HSE06 predicts that Ba4AsCl5 [Immm] has a calculated minimum vertical gap between the valence and conduction bands of 2.24 eV and a calculated E_gap with SO coupling of 2.23 eV.
HSE06 predicts that SnO(SO4) [C2/c] has a calculated minimum vertical gap between the valence and conduction bands of 4.97 eV.
HSE06 gives K3LaBi2S6 [C2/m] a calculated minimum vertical gap between the valence and conduction bands of 3.02 eV, a calculated E_gap with SO coupling of 2.37 eV and a calculated SOC-corrected minimum direct gap of 2.37 eV.
HSEsol predicts that RbLi3TiS4 [P-43m] has a calculated minimum vertical gap between the valence and conduction bands of 4.22 eV, a calculated E_gap with SO coupling of 3.90 eV, a crystal density of 2.02 g/cm^3 and a ΔE vs. competing phases of 36 meV atom⁻¹.
r2SCAN+rVV10 gives Cs3Tl2InCl6 [C2/m] a calculated minimum vertical gap between the valence and conduction bands of 3.10 eV and a calculated E_gap with SO coupling of 2.97 eV.
r2SCANh predicts that Rh2TeO6 [Pnnm] has a calculated minimum vertical gap between the valence and conduction bands of 1.58 eV, a crystal density of 7.41 g/cm^3 and a ΔE vs. competing phases of -62 meV atom⁻¹.
r2SCAN+rVV10 predicts that Na2TlTbCl6 [R3] (remark: 4f levels left out) has a calculated minimum vertical gap between the valence and conduction bands of 4.84 eV.
HSE06 predicts that PbY2I2 [R-3m] has a calculated minimum vertical gap between the valence and conduction bands of 0.99 eV and a calculated E_gap with SO coupling of 0.00 eV.
GW (G0W0 from r2SCAN) predicts that Cs2NaFeF6 [Fm-3m] has a calculated minimum vertical gap between the valence and conduction bands of 6.47 eV, a calculated E_gap with SO coupling of 6.46 eV, a spectral weight of the quasiparticle peak at the VBM of 0.79 and a Z_CBM of 0.71.
HSE06 gives Mn6GePo4 [P4/nmm] a calculated minimum vertical gap between the valence and conduction bands of 0.83 eV.
HSE06 gives PbGaTaO5 [C2/c] a calculated minimum vertical gap between the valence and conduction bands of 4.10 eV, a calculated E_gap with SO coupling of 3.73 eV and a calculated SOC-corrected minimum direct gap of 3.97 eV.
HSE06 predicts that GaCrO3 [C2/c] has a calculated minimum vertical gap between the valence and conduction bands of 4.76 eV.
HSE06 gives tetragonal perovskite CaMnO3 a calculated minimum vertical gap between the valence and conduction bands of 2.14 eV. As measured, CaMnO3 (Pnma) has an optical gap of 1.55 eV (at room temperature, from the onset of optical conductivity).
HSE06 predicts that Al2GeS [I-42d] has a calculated minimum vertical gap between the valence and conduction bands of 2.14 eV and a calculated E_gap with SO coupling of 1.76 eV.
HSE06 predicts that Na3CeY2S6 [C2/m] has a calculated minimum vertical gap between the valence and conduction bands of 2.91 eV.
HSE06 predicts that C10H12MnN6O2Se2 [P2_1/c] has a calculated minimum vertical gap between the valence and conduction bands of 3.33 eV.
optB88-vdW predicts that LiGaO2 [Pna2_1] has a calculated minimum vertical gap between the valence and conduction bands of 3.25 eV. When it is measured, the band gap is 5.2 eV.
HSE06 gives Li2TiS3 [R-3] a calculated minimum vertical gap between the valence and conduction bands of 2.02 eV, a crystal density of 2.70 g/cm^3 and a ΔE vs. competing phases of 6 meV atom⁻¹.
HSE06 gives Mg3NpN4 [I4/mmm] a calculated minimum vertical gap between the valence and conduction bands of 2.43 eV.
HSE06 gives Ba2CePaO6 [Fm-3m] a calculated minimum vertical gap between the valence and conduction bands of 2.34 eV.
HSE06 gives AgTaO3 [R3c] (at the r2SCAN geometry) a calculated minimum vertical gap between the valence and conduction bands of 3.55 eV.
HSE06 gives Tl2PuF6 [P4_2/mnm] a calculated minimum vertical gap between the valence and conduction bands of 3.35 eV.
B3LYP gives Na2CdGe2Se6 [Cc] (remark: it relaxed far from the starting structure) a calculated minimum vertical gap between the valence and conduction bands of 2.57 eV.
r²SCAN gives Ca2SnO4 [Pbam] a calculated minimum vertical gap between the valence and conduction bands of 3.52 eV. In experiments on Ca2SnO4 (Pbam), the band gap is 5.05 eV.